With r²SCAN, we obtain for Cu2MgSiS4 [I-42m] a lowest ω_opt(Γ) (< 0 if imaginary) of 91.95 cm⁻¹, an average linear CTE at 300 K of 7.850 ppm/°C, an average Grüneisen parameter at 300 K of 1.007, a heat capacity at 300 K under constant pressure of 174.72 J/(mol K) and a standard entropy at 298.15 K of 218.08 J/(mol K). Calculations on tetragonal CuMgSi [P4/nmm] with r²SCAN yield a lowest ω_opt(Γ) (< 0 if imaginary) of 131.8 cm⁻¹, an average linear CTE at 300 K of 14.68 ppm/°C, an average Grüneisen parameter at 300 K of 1.638, a heat capacity at 300 K under constant pressure of 70.20 J/(mol K) and a standard entropy at 298.15 K of 83.58 J/(mol K). With r²SCAN, we obtain for orthorhombic Cd₂MgSeTe₂ [Imm2] a lowest ω_opt(Γ) (< 0 if imaginary) of 35.45 cm⁻¹, an average linear CTE at 300 K of 4.780 ppm/°C, an average Grüneisen parameter at 300 K of 0.498, a heat capacity at 300 K under constant pressure of 144.06 J/(mol K) and a standard entropy at 298.15 K of 257.82 J/(mol K). With PBEsol, we obtain for Ag2GaInS4 [I-4] a lowest ω_opt(Γ) (< 0 if imaginary) of 32.32 cm⁻¹, an average linear CTE at 300 K of 4.282 ppm/°C, an average Grüneisen parameter at 300 K of 0.509, a heat capacity at 300 K under constant pressure of 183.76 J/(mol K) and a standard entropy at 298.15 K of 284.88 J/(mol K). With PET-OMAD-S (machine-learned potential), we obtain for Sc2InAlN4 [R-3m] a lowest ω_opt(Γ) (< 0 if imaginary) of 117.5 cm⁻¹, an average linear CTE at 300 K of 9.341 ppm/°C, a basal-plane linear expansion coefficient α⊥ at 300 K of 10.47 ppm/°C, a linear thermal expansion coefficient parallel to the c axis at 300 K of 7.074 ppm/°C, an average Grüneisen parameter at 300 K of 1.947 and a heat capacity at 300 K under constant pressure of 156.08 J/(mol K). With PBEsol, we obtain for cubic Mg₄RbSr [F4̄3m] a lowest ω_opt(Γ) (< 0 if imaginary) of 91.09 cm⁻¹, an average linear CTE at 300 K of 27.05 ppm/°C, an average Grüneisen parameter at 300 K of 1.368, a heat capacity at 300 K under constant pressure of 153.54 J/(mol K) and a standard entropy at 298.15 K of 251.88 J/(mol K). With PET-OMAD-S (machine-learned potential), we obtain for CaCd2Sb2 [P-3m1] a lowest ω_opt(Γ) (< 0 if imaginary) of 44.43 cm⁻¹, an average linear CTE at 300 K of 19.24 ppm/°C, a basal-plane linear expansion coefficient α⊥ at 300 K of 19.10 ppm/°C, a linear thermal expansion coefficient parallel to the c axis at 300 K of 19.51 ppm/°C, an average Grüneisen parameter at 300 K of 1.705 and a heat capacity at 300 K under constant pressure of 125.30 J/(mol K). Calculations on Nb3Sb [Pm-3n] with PBEsol yield a lowest ω_opt(Γ) (< 0 if imaginary) of 113.7 cm⁻¹, an average linear CTE at 300 K of 6.892 ppm/°C, an average Grüneisen parameter at 300 K of 1.764, a heat capacity at 300 K under constant pressure of 96.52 J/(mol K) and a standard entropy at 298.15 K of 126.44 J/(mol K). Experimentally, Nb0.75Sb0.25 (alloy, Pm-3n) has a heat capacity of 24.45 J/(mol K) (300 K, heat-pulse calorimetry). Calculations on cubic RuTa₂W [F4̄3m] with r²SCAN yield a lowest ω_opt(Γ) (< 0 if imaginary) of 153.7 cm⁻¹, an average linear CTE at 300 K of 5.844 ppm/°C, an average Grüneisen parameter at 300 K of 1.861, a heat capacity at 300 K under constant pressure of 97.72 J/(mol K) and a standard entropy at 298.15 K of 138.04 J/(mol K). With PBEsol, we obtain for wurtzite zinc selenide (ZnSe) [P6₃mc] a lowest ω_opt(Γ) (< 0 if imaginary) of 53.27 cm⁻¹, an average linear CTE at 300 K of 7.172 ppm/°C, a basal-plane linear expansion coefficient α⊥ at 300 K of 7.385 ppm/°C, a linear thermal expansion coefficient parallel to the c axis at 300 K of 6.745 ppm/°C, an average Grüneisen parameter at 300 K of 0.798 and a heat capacity at 300 K under constant pressure of 47.54 J/(mol K). Experimentally, ZnSe (F-43m) has a linear thermal expansion coefficient of 7.8 10⁻⁶/K (300 K, handbook value), a linear thermal expansion coefficient of 7.1 10⁻⁶/K (273 K), a Grüneisen parameter of 0.75 (high-temperature value, thermal expansion) and a heat capacity of 49 J/(mol K) (polycrystal, CVD). Experimentally, ZnSe (cubic, F-43m) has a linear thermal expansion coefficient of 7 10⁻⁶/K. With r²SCAN, we obtain for rhombohedral CdPbTe₂ [R3̄m] a lowest ω_opt(Γ) (< 0 if imaginary) of 36.53 cm⁻¹, an average linear CTE at 300 K of 24.29 ppm/°C, a basal-plane linear expansion coefficient α⊥ at 300 K of 22.73 ppm/°C, a linear thermal expansion coefficient parallel to the c axis at 300 K of 27.40 ppm/°C, an average Grüneisen parameter at 300 K of 2.642 and a heat capacity at 300 K under constant pressure of 104.40 J/(mol K). Calculations on FeB-type zirconium monosilicide (ZrSi) with PET-OMAD-S (machine-learned potential) yield a lowest ω_opt(Γ) (< 0 if imaginary) of 145.7 cm⁻¹, an average linear CTE at 300 K of 8.939 ppm/°C, an average Grüneisen parameter at 300 K of 1.689, a heat capacity at 300 K under constant pressure of 44.58 J/(mol K) and a standard entropy at 298.15 K of 48.72 J/(mol K). In the lab, ZrSi (phase not stated) shows a linear thermal expansion coefficient of 8.3 10⁻⁶/K. Calculations on tetragonal As₄BeMgPb₂ [I4̄] with r²SCAN yield a lowest ω_opt(Γ) (< 0 if imaginary) of 52.48 cm⁻¹, an average linear CTE at 300 K of 5.720 ppm/°C, an average Grüneisen parameter at 300 K of 0.633, a heat capacity at 300 K under constant pressure of 183.44 J/(mol K) and a standard entropy at 298.15 K of 281.60 J/(mol K). Calculations on GaP [P42/mnm] with PET-OMAD-S (machine-learned potential) yield a lowest ω_opt(Γ) (< 0 if imaginary) of 30.93 cm⁻¹, an average linear CTE at 300 K of 7.377 ppm/°C, an average Grüneisen parameter at 300 K of 0.933, a heat capacity at 300 K under constant pressure of 44.34 J/(mol K) and a standard entropy at 298.15 K of 54.86 J/(mol K). In the lab, GaP (F-43m) shows a Grüneisen parameter of 0.76 (high-temperature value, thermal expansion). In the lab, GaP (cubic, F-43m) shows a linear thermal expansion coefficient of 4.65 10⁻⁶/K, a heat capacity of 43.8 J/(mol K) and a standard entropy of 51 J/(mol K). Calculations on beta-nickel diarsenide (NiAs2) with r²SCAN yield a lowest ω_opt(Γ) (< 0 if imaginary) of 125.4 cm⁻¹, an average linear CTE at 300 K of 9.104 ppm/°C, an average Grüneisen parameter at 300 K of 1.426, a heat capacity at 300 K under constant pressure of 70.62 J/(mol K) and a standard entropy at 298.15 K of 87.30 J/(mol K). With PBEsol, we obtain for cubic MoW₃ [Pm3̄n] a lowest ω_opt(Γ) (< 0 if imaginary) of 98.68 cm⁻¹, an average linear CTE at 300 K of 4.402 ppm/°C, an average Grüneisen parameter at 300 K of 1.636, a heat capacity at 300 K under constant pressure of 96.16 J/(mol K) and a standard entropy at 298.15 K of 131.96 J/(mol K). With r²SCAN, we obtain for La2AsSe [P4/mmm] a lowest ω_opt(Γ) (< 0 if imaginary) of 80.08 cm⁻¹, an average linear CTE at 300 K of 9.363 ppm/°C, a basal-plane linear expansion coefficient α⊥ at 300 K of 9.378 ppm/°C, a linear thermal expansion coefficient parallel to the c axis at 300 K of 9.334 ppm/°C, an average Grüneisen parameter at 300 K of 1.465 and a heat capacity at 300 K under constant pressure of 98.92 J/(mol K). Calculations on pyrite-type MgSe2 [Pa-3] with PBEsol yield a lowest ω_opt(Γ) (< 0 if imaginary) of 70.68 cm⁻¹, an average linear CTE at 300 K of 12.15 ppm/°C, an average Grüneisen parameter at 300 K of 1.135, a heat capacity at 300 K under constant pressure of 71.01 J/(mol K) and a standard entropy at 298.15 K of 102.09 J/(mol K). With PBEsol, we obtain for orthorhombic AlO₈ScTa₂ [Cmmm] a lowest ω_opt(Γ) (< 0 if imaginary) of 32.88 cm⁻¹, an average ε∞ of 5.051, an average linear CTE at 300 K of 4.729 ppm/°C, an average Grüneisen parameter at 300 K of 1.045, a heat capacity at 300 K under constant pressure of 221.8 J/(mol K) and a standard entropy at 298.15 K of 203.5 J/(mol K). Calculations on orthorhombic InN₆Sc₅ [Pmmm] with PET-OMAD-S (machine-learned potential) yield a lowest ω_opt(Γ) (< 0 if imaginary) of 116.1 cm⁻¹, an average linear CTE at 300 K of 8.316 ppm/°C, an average Grüneisen parameter at 300 K of 1.732, a heat capacity at 300 K under constant pressure of 235.3 J/(mol K) and a standard entropy at 298.15 K of 207.1 J/(mol K). Calculations on cubic PPtRu [F4̄3m] with PET-OMAD-S (machine-learned potential) yield a lowest ω_opt(Γ) (< 0 if imaginary) of 214.1 cm⁻¹, an average linear CTE at 300 K of 7.947 ppm/°C, an average Grüneisen parameter at 300 K of 2.216, a heat capacity at 300 K under constant pressure of 68.76 J/(mol K) and a standard entropy at 298.15 K of 88.05 J/(mol K). Calculations on rhombohedral AlInO₃ [R3̄] with PET-OMAD-S (machine-learned potential) yield a lowest ω_opt(Γ) (< 0 if imaginary) of 143.0 cm⁻¹, an average linear CTE at 300 K of 6.640 ppm/°C, an average Grüneisen parameter at 300 K of 1.328, a heat capacity at 300 K under constant pressure of 92.60 J/(mol K) and a standard entropy at 298.15 K of 80.25 J/(mol K). With PBEsol, we obtain for half-Heusler PtScSn a lowest ω_opt(Γ) (< 0 if imaginary) of 139.8 cm⁻¹, an average linear CTE at 300 K of 9.115 ppm/°C, an average Grüneisen parameter at 300 K of 1.714, a heat capacity at 300 K under constant pressure of 74.37 J/(mol K) and a standard entropy at 298.15 K of 112.50 J/(mol K). Calculations on hexagonal PdPt [P6̄m2] with r²SCAN yield a lowest ω_opt(Γ) (< 0 if imaginary) of 39.20 cm⁻¹, an average linear CTE at 300 K of 10.92 ppm/°C, a basal-plane linear expansion coefficient α⊥ at 300 K of 11.07 ppm/°C, a linear thermal expansion coefficient parallel to the c axis at 300 K of 10.64 ppm/°C, an average Grüneisen parameter at 300 K of 2.660 and a heat capacity at 300 K under constant pressure of 52.06 J/(mol K).